crystal, symmetry, system, method, remark, result, experiment
ThCr2Si2-type BaRu2As2, "I4/mmm, #139", isolated Y solute atom, r2SCAN, it replaces Ba, heat of solution at saturation 1.43 eV; change of volume -3.5 Å³ per solute atom, -
CaCoCl4, "Cmcm, #63", -, r2SCAN+U+rVV10, -, distance to the next valence band of its spin 0.03 eV, -
Na3Sr2YbSb2As, Amm2, -, r2SCAN+rVV10, -, mean Bader charge (Na) 0.77 e; mean Bader charge (Sr) 1.36 e; mean Bader charge (Yb) 1.32 e; mean Bader charge (Sb) -2.10 e; mean Bader charge (As) -2.16 e, -
GdAgGe, P-62m, -, PBE+D3, -, lattice constant a 7.109 Å; lattice constant c 4.214 Å, "a = 7.154, c = 4.237 Å (single crystal, single-crystal X-ray diffraction)"
4H-BaMnO2, -, -, PBEsol+DMFT at 600 K, -, "magnetic ions' share of the states at the poorer edge of the gap by DMFT, taken as 0 if there is no gap or a wide band sets it 26 %", -
SrVNO2, "Ima2, #46", -, PBEsol, -, lowest optical phonon at the zone centre (negative if imaginary) -37.72 cm⁻¹, -
diamond (carbon), -, (Al_C–Si_C) defect complex, r2SCAN, -, binding energy (positive if they attract) (Al_C(+1) + Si_C(0) → Al_C–Si_C(+1)) 0.78 eV; binding energy (positive if they attract) (Al_C(0) + Si_C(0) → Al_C–Si_C(0)) -1.46 eV; binding energy (positive if they attract) (Al_C(-1) + Si_C(0) → Al_C–Si_C(-1)) -3.65 eV, -
Li2HgPdBr6, "P1, #1", -, r2SCAN+rVV10, -, energy above hull 48 meV/atom; cohesive energy 2.66 eV/atom; density 5.09 g/cm³; formation energy with spin-orbit coupling -0.925 eV/atom, -